The measured ionization potential of Cm is 5.99 eV.

No has an ionization potential of 6.63 eV.

The ionization potential of neptunium is 6.27 eV.

Technetium's ionization potential is 7.12 eV.

The measured ionization potential of Lr is 4.96 eV.

What is the ionization potential of barium? It is 5.21 eV.